Ta12V (R-3m, #166); r²SCAN; V-site V_zz: 1.72 ×10²¹ V/m²; asymmetry parameter of the electric field gradient at V: 0.00; magnitude of the V quadrupole coupling constant: 2.16 MHz; highest V NQR frequency: 0.462 MHz
TlICl2 (P6_3/mmc, #194); r²SCAN+rVV10; effective hole mass parallel to the ab plane: 4.2 m0; hole effective mass along the c axis: 1.2 m0
Ca3Au7Si4 (Imm2, #44); r²SCAN; volume-normalised absorption cross-section of a small spherical particle in water over 400–700 nm: 15 μm²/μm³; volume-normalised absorption cross-section of a small spherical particle in water over 700–1350 nm: 5.7 μm²/μm³
C2/m TaSb2 (10-1)/Cmce Ba5Sb4 (001); r²SCAN+rVV10; shortest interatomic distance across the interface: 3.16 Å; interfacial dipole energy: 2.44 eV
Mn3S4 (Fd-3m, #227); r²SCAN; manganese 3d occupation number per atom: 5.2; Mn 3d-band center vs. E_F (occupied states): -3.43 eV; sulfur 3p occupation number per atom: 4.9; S 3p-band center vs. E_F (occupied states): -3.59 eV
Ba2Zr6BCl17 (I4/m, #87); r²SCAN+rVV10; u_rms of Cl along c at 298 K: 0.127 Å; rms displacement of Cl perpendicular to c at 298 K: 0.137 Å
C4H4Mo2N2O6 (Pbca, #61); r²SCAN+rVV10; splitting of the top two valence bands: 0.00 eV
MnCr2TaO8 (Cmmm, #65); r²SCAN+U; net spin moment: 0.0 μB/atom
YRh2Si (P6_3/mmc, #194); r²SCAN; ε_1 at 633 nm: -3.7; imaginary permittivity ε″ at 633 nm: 21
Fe3Co3PdNi5 (Pmm2, #25), at 16 GPa; PET-OMat-S (machine-learned potential); average volume per atom: 10 Å³ per atom
foordite (SnNb2O6); HSE06; calculated bandgap: 2.5 eV [experiment: band gap 2.4 eV]
PtTi3S8 (R-3m, #166), hole-type charge carriers; r²SCAN + spin-orbit coupling (remark: The undoped crystal's own electrons and holes change the coefficient by 10 μV/K or more up to 10¹⁹ per cm³ at 600 K and up to 10²⁰ at 900 K, and the second set's often at heavier doping and lower temperature too. Those values hang on the gap, and on giving electrons and holes the same relaxation time. r2SCAN usually makes a gap too narrow. HSE06 gives these bands a gap of 0.74 eV); Seebeck coefficient at 300 K and a carrier concentration of 1e+18 cm⁻³: 428 μV/K; Seebeck coefficient at 300 K and a carrier concentration of 1e+19 cm⁻³: 249 μV/K; Seebeck coefficient at 300 K and a carrier concentration of 1e+20 cm⁻³: 119 μV/K; Seebeck coefficient at 300 K and a carrier concentration of 1e+21 cm⁻³: 42 μV/K